First-principles data

Formula & Space group & expt. & Method & Remark & Formation enthalpy [eV/atom] \\
\hline
monoclinic CmP5 & P21/m & - & r2SCAN meta-GGA & - & -0.60 \\
hexagonal LiPrSn intermetallic & P63mc & - & r2SCAN meta-GGA & - & -0.77 \\
cubic YReCo4 intermetallic & F-43m & - & r2SCAN meta-GGA & - & 0.10 \\
C2H9N4O4PS & P-1 & - & r²SCAN+rVV10 & - & -0.79 \\
hexagonal MgB2 & - & formation enthalpy = -51.5 kJ/mol, or -0.178 eV/atom (calorimetry) & r2SCAN meta-GGA & - & -0.18 \\
orthorhombic TiNiPt2Al2 intermetallic & Amm2 & - & HSE06 hybrid DFT & doubtful: it includes the strain energy of another functional's geometry & -0.85 \\
wolframite-type ScTaO4 & - & - & HSE06+D3 & - & -3.36 \\
orthorhombic Rh3Al5 intermetallic & Fmm2 & - & BLYP & doubtful: it includes the strain energy of another functional's geometry & -0.69 \\
AuSb & P21/m & - & HSE06 hybrid DFT & - & 0.02 \\
monoclinic RbLiCoMnSe3 & C2/m & - & r2SCAN meta-GGA & - & -1.00 \\
monoclinic CaWO4 (calcium tungsten oxide) & P2/c & CaWO4 (I41/a): formation enthalpy = -1624 kJ/mol (298 K) & r2SCAN meta-GGA & - & -2.85 \\
Ti3NbMn & C2/m & - & r2SCAN meta-GGA & - & 0.03 \\